First-principles data

| Formula | Space group | Method | Largest share of its atoms other than O and H that dissolve or leave as gas from pH 5 to 9 and from 0.6 to 1 V [%] | Volume of the solids with oxygen that it turns into where it is least stable from pH 5 to 9 and from 0.6 to 1 V, over its own | Largest driving force to decompose in water from pH 5 to 9 and from 0.6 to 1 V [eV per atom] | Log10 of its highest solubility in mol/kg from pH 5 to 9 and from 0.6 to 1 V |
|---|---|---|---|---|---|---|
| Pb3O(OH)2I2 | C2/m, monoclinic | a Pourbaix diagram (r²SCAN, with tabulated energies of ions and oxides) | 100 | 0.0 | 0.11 | 0.00 |